First-principles data

compound & space group & experiment & functional & result \\
\hline
cubic Y$_4$C$_3$ & I$\bar{4}$3d, #220 & - & GW (G₀W₀@r2SCAN) & calculated minimum direct band gap 1.07 eV; quasiparticle weight at the valence band maximum 0.74; quasi-particle pole strength at the conduction band bottom 0.77; calculated E$_g$ (with SOC) 1.06 eV; calculated E$_g$^dir (with SOC) 1.06 eV \\
orthorhombic C$_4$H$_2$N$_2$O$_4$ & P2$_1$2$_1$2$_1$, #19 & - & DFT-HSE06 & calculated minimum direct band gap 3.19 eV; calculated E$_g$ (with SOC) 3.19 eV \\
orthorhombic AcMg$_2$TaN$_4$ & Pmn2$_1$, #31 & - & DFT-HSE06 & calculated minimum direct band gap 3.25 eV; calculated E$_g$ (with SOC) 2.91 eV; calculated E$_g$^dir (with SOC) 3.13 eV \\
tetragonal TlAg$_2$GaSe$_4$ & I$\bar{4}$, #82 & - & DFT-HSE06 & calculated minimum direct band gap 0.65 eV; calculated E$_g$ (with SOC) 0.58 eV; calculated E$_g$^dir (with SOC) 0.58 eV \\
rhombohedral SrCdSnGeO$_6$ & R3, #146 & - & DFT-HSE06 & calculated minimum direct band gap 3.67 eV; calculated E$_g$ (with SOC) 3.61 eV; mass density 6.27 g/cm^3; decomposition energy (negative if stable) 101 meV per atom \\
MgBeB14 & Imma & - & DFT-HSE06 & calculated minimum direct band gap 2.19 eV; calculated E$_g$ (with SOC) 1.63 eV \\
tetragonal copper(I) perrhenate & I4$_1$/a, #88 & - & r2SCAN+U+rVV10 & calculated minimum direct band gap 1.03 eV \\
orthorhombic Rb$_2$Na$_3$InO$_4$ & Pnnm, #58 & - & DFT-HSE06 & calculated minimum direct band gap 3.49 eV; calculated E$_g$ (with SOC) 3.49 eV \\
tetragonal RbCaAs & P4/nmm, #129 & - & DFT-HSE06 & calculated minimum direct band gap 2.32 eV; calculated E$_g$ (with SOC) 2.10 eV \\
trigonal K$_3$Li$_2$VF$_8$ & P$\bar{3}$m1, #164 & - & DFT-HSE06 & calculated minimum direct band gap 3.70 eV \\
orthorhombic Ba$_2$CuF$_6$ & Cmce, #64 & - & r2SCAN+U+rVV10 & calculated minimum direct band gap 2.84 eV \\
trigonal Ag$_6$PdF$_8$ & P$\bar{3}$1m, #162 & - & DFT-HSE06 & calculated minimum direct band gap 2.16 eV \\
monoclinic Rb$_2$HgH$_4$ & P2$_1$/m, #11 & - & DFT-r2SCAN & calculated minimum direct band gap 3.63 eV \\
orthorhombic K$_3$TaTe$_2$S$_2$ & Fmm2, #42 & - & DFT-HSE06 & calculated minimum direct band gap 2.37 eV; calculated E$_g$ (with SOC) 2.29 eV; calculated E$_g$^dir (with SOC) 2.29 eV \\
C7H13ClOPdS & P-1 & - & DFT-HSE06 & calculated minimum direct band gap 3.39 eV; calculated E$_g$ (with SOC) 3.34 eV \\
tetragonal CuAlSi$_2$N$_4$ & I$\bar{4}$, #82 & - & DFT-HSE06 & calculated minimum direct band gap 4.13 eV \\
trigonal RbKTcBr$_6$ & P$\bar{3}$1c, #163 & - & DFT-HSE06 & calculated minimum direct band gap 2.86 eV \\
orthorhombic BaSeF & Cmce, #64 & - & DFT-HSE06 & calculated minimum direct band gap 2.62 eV \\
monoclinic Bi$_4$O$_3$(BO$_3$)$_2$ & P2$_1$/c, #14 & band gap = 3.02 eV & HSEsol & calculated minimum direct band gap 4.01 eV \\
demicheleite-(Br) (bismuth sulfobromide) & - & BiSBr (Pnma): smallest direct gap = 2.25 eV (nanostructure, optical absorption) & HSE06+D3 & calculated minimum direct band gap 2.83 eV \\
orthorhombic Ba$_2$YInO$_5$ & Cmc2$_1$, #36 & - & DFT-HSE06 & calculated minimum direct band gap 4.04 eV; calculated E$_g$ (with SOC) 4.04 eV \\
monoclinic Rb$_2$PuBr$_4$Cl$_2$ & C2/m, #12 & - & r2SCAN+rVV10 & calculated minimum direct band gap 1.19 eV; calculated E$_g$ (with SOC) 1.19 eV \\
M'-europium orthotantalate & - & - & DFT-HSE06 & calculated minimum direct band gap 3.54 eV \\
orthorhombic ZrSnSeS$_3$ & Pmn2$_1$, #31 & - & DFT-HSE06 & calculated minimum direct band gap 1.32 eV; calculated E$_g$ (with SOC) 0.73 eV; calculated E$_g$^dir (with SOC) 1.28 eV \\